First-principles data

cubic PuB₆ in No. 221 / DFT-r2SCAN / average volume per atom: 9.9 Å3/atom [experiment: volume 10.14 Å³/atom (diffraction)]